First-principles data

r2SCAN predicts that intermetallic La₃In₇ (space group Cmmm) has a 5p orbital population per In atom (occupied states) of 1.8 and a DOS-weighted average of E − EF over occupied In 5p states of -2.30 eV. r2SCAN predicts that Ba₃Hg(PF₆)₈ (space group Amm2) has a crystallographic density Dx of 3.24 g/cm³, a decomposition energy (negative if stable) of 13 meV/atom and a crystal binding energy relative to isolated atoms of 4.24 eV per atom. r2SCAN gives intermetallic Sc₃Ni₂PdGa₃ (space group P6̄2m) a plasma frequency of 3.85 eV, a root mean square (RMS) electron velocity on the Fermi surface of 4.01 ×10⁵ m/s, a bulk resistivity × electron mean free path of 14.6 ×10⁻¹⁶ Ω m², a plasma frequency along the direction where it is lowest of 2.88 eV, a largest principal value of ωp of 5.29 eV and a product of resistivity and electron mean free path along the most favourable axis of 7.50 ×10⁻¹⁶ Ω m². r2SCAN gives proustite Ag₃AsS₃ an Ag-site Vzz of -15.3 ×10²¹ V/m², a (Vxx − Vyy)/Vzz at the Ag site of 0.66, an As-site Vzz of -17.1 ×10²¹ V/m², a (Vxx − Vyy)/Vzz at the As site of 0.00, an As quadrupolar coupling magnitude of 128 MHz and an As NQR frequency ν_NQR (highest line) of 64.2 MHz. HSE06 predicts that scandium zinc nitride (Sc₃ZnN) (space group Pm3̄m) has an atomic volume of 17 Å³ per atom. r2SCAN+rVV10 with HSE06 band edges predicts that Fm-3m CoSi2(111) on Fdd2 Ba3P4(010) (remark: this method failed a lab check: a barrier's change between two metals on one substrate) has a barrier height ΦBn of 0.666 eV and a barrier height ΦBp of 0.404 eV. As measured, NiS (hexagonal NiAs-type, low-temperature phase, P63/mmc) has a band gap of 0.15 eV (single crystal, optical reflectivity). PBEsol gives NiS (space group F-43m) a calculated VBM–CBM gap of 0.0 eV. HSE06 gives Hg substituting for Zn in Sr2ZnO3 (space group Pnma) (1 in 8) a calculated largest Eg near the Fermi energy of 3.713 eV and a calculated highest occupied to lowest unoccupied eigenvalue gap of 3.713 eV. r2SCAN+rVV10 gives gold aluminum selenide (AuAlSe₂) (space group P4₂/m) (at a temperature of 300 K) a median group velocity of heat-carrying phonons along the direction of highest thermal conductivity of 2.0 km s⁻¹ and a median heat-carrier lifetime in the most thermally conductive direction of 11 ps. r2SCAN gives hafnium vanadium oxide (HfVO₄) (space group P2/c) a modulus of rigidity (G) of 103 GPa and a modulus of elasticity of 271 GPa. r2SCAN+U predicts that the (010) face of double perovskite NiMnIn₂O₆ has a surface formation energy of 1.6 J/m^2. HSE06+D3(BJ) gives C₂₂H₁₉NOSe (space group P1) a calculated VBM–CBM gap of 3.1 eV. r2SCAN+rVV10 gives strontium calcium selenide (SrCa₂Se₃) (space group P3̄m1) a Sr-site Vzz of -1.10 ×10²¹ V/m², a (Vxx − Vyy)/Vzz at the Sr site of 0.00, a Sr quadrupolar coupling magnitude of 8.12 MHz, a Sr NQR frequency ν_NQR (highest line) of 1.35 MHz, a Ca-site Vzz of 0.192 ×10²¹ V/m² and a (Vxx − Vyy)/Vzz at the Ca site of 0.00. PBEsol gives titanium niobium germanide (TiNbGe₄) (space group F222) a D(E) averaged from about 0.2 eV below to about 0.2 eV above EF of 0.345 states/eV per atom, a Voigt–Reuss–Hill shear modulus of 96.44 GPa, a Young's modulus (Voigt–Reuss–Hill average) of 235.2 GPa, a Drude plasma energy ħω_p averaged over directions of 4.320 eV, a (ρλ)_avg over directions of 16.94 10⁻¹⁶ Ω m² and a Poisson's ratio from the Hill-averaged bulk and shear moduli of 0.219. r2SCAN gives ZnP2 (space group Pna21) a dNN(P–P) of 2.18 Å and a dNN(Zn–P) of 2.35 Å. r2SCAN+rVV10 gives Si₀.₄₃C₀.₃₆H₀.₂₁ glass (ρ = 2.448 g/cm³) (remark: a learned potential made the glass; this method failed its lab check; its conductivities tend to be low) a thermal conductivity at 300 K from Allen-Feldman theory of 0.998 W/(m K) and a thermal diffusivity D at T = 300 K of 0.506 mm²/s. r2SCAN predicts that intermetallic SrAg₆Zn₂ (space group P4/mmm) has an unscreened Drude plasma energy of 5.49 eV, an unscreened plasma energy (minimum over polarisation directions) of 4.89 eV, an energy of the lowest plasmon mode of 7.45 eV, a plasmonic figure of merit −ε′/ε″ at 633 nm of 2.3, a solar absorptance αs (opaque) of 17 % and a visible light transmission (VLT) through a 10 nm film of 40 %. HSE06 gives BaUO₂(PO₄)F (space group P2₁/c) a calculated VBM–CBM gap of 4.3 eV. r2SCAN predicts that BeCu₂SiSe₄ (space group Amm2) has a D(E) averaged from about 0.4 eV below to about 0.4 eV above EF of 0.153 states/eV per atom. r2SCAN+rVV10 predicts that P42/mnm RuO2(100) on Pm-3m Fe4N(110) has a work of separation of 3.26 J/m^2 and a shortest nearest-neighbor distance across the interface of 1.82 Å. rVV10 gives ScAs₃Se₄Te₂ (space group Cm) a lowest zone-center optical phonon frequency (negative if imaginary) of 39.46 cm^-1. r2SCAN+rVV10 gives copper iodide (CuI₃) (space group P1̄) a calculated VBM–CBM gap of 0.0 eV. r2SCAN gives B1 TiO a modulus of rigidity (G) of 70.8 GPa and a modulus of elasticity of 189 GPa. r2SCAN predicts that BiSc₄TeSe₂ (space group P2/m) has an unscreened Drude plasma energy of 3.28 eV, an unscreened plasma energy (minimum over polarisation directions) of 2.46 eV, an energy of the lowest plasmon mode of 17.06 eV, a solar absorptance αs (opaque) of 54 %, a visible light transmission (VLT) through a 10 nm film of 46 % and a hyperbolic spectral bandwidth Δ(ħω) of 0.34 eV.